Calculated properties

With evGW0@r²SCAN, we obtain for Ca3SnF2 (Cmcm) (under 1 GPa) a computed smallest direct gap of 1.956 eV and a median energy of optical transitions of 3.432 eV.
As measured, ZrW2O8 (cubic, P213) has a bulk modulus of 72.5 GPa. Calculations on ZrW2O8 (Pmn21) with r²SCAN yield a computed aV (lowest direct gap) of -0.17 eV and a B of 74.2 GPa.
As measured, K (Im-3m) has a Young's modulus of 3.53 GPa (bcc, 90 K), a Poisson's ratio of 0.35 (bcc, polycrystal, derived from measured elastic moduli), a C11 of 3.7 GPa (300 K) and a C12 of 3.14 GPa (bcc, single crystal, 298 K). With rev-vdW-DF2, we obtain for K (Im-3m) an isotropic Young's modulus of 3.18 GPa, an isotropic Poisson ratio ν of 0.363, an elastic stiffness constant C11 of 4.2 GPa, an elastic stiffness constant C12 of 3.7 GPa and an elastic stiffness constant C13 of 3.7 GPa.
Calculations on a substitutional Cu impurity at the Ti site (Cu_Ti) in amorphous O0.6667Ti0.3333 (averaged over sites) with HSE06 (remark: this method missed its lab check; a learned potential made the glass; often inside a band) yield an E_vert(-2→-3) referenced to the valence band maximum of 4.46 eV and a vertical defect level below Ec, charge state -2 to -3 of -0.22 eV.
With r²SCAN+rVV10, we obtain for C10H16N2O8 (P-1) a largest phonon frequency in the Brillouin zone of 3311 cm^-1, a maximum ωLO(Γ) of 3311 cm^-1, a mean phonon frequency of 1151 cm^-1, a ΘD from the first moment of the phonon DOS of 2208 K, a largest phonon DOS gap of 779 cm^-1 and a zero-point energy (ZPE) of 214.0 meV atom⁻¹.
With r²SCAN, we obtain for YIrAl2 (Cmcm) a D_calc of 7.303 g/cm^3, an avg. NN distance rNN of 2.620 Å, an a-axis length of 4.167 Å, a b-axis length of 10.25 Å, a unit-cell parameter c of 7.132 Å and an Ir-site bond length averaged over the 9 nearest neighbours of 2.707 Å.
Calculations on a substitutional Ag impurity at the Rh site (Ag_Rh) in Mg3Rh2PdIn3 (P-62m) (1 in every 6 substituted) with PBEsol yield a ΔE_sub of 0.69 eV.
Calculations on K3ZrIr2O9 (P63/mmc) with r²SCAN yield a K root mean square displacement (1D RMSD) at 298 K of 0.113 Å, a Zr root mean square displacement (1D RMSD) at 298 K of 0.067 Å, an Ir root mean square displacement (1D RMSD) at 298 K of 0.060 Å and an O root mean square displacement (1D RMSD) at 298 K of 0.089 Å.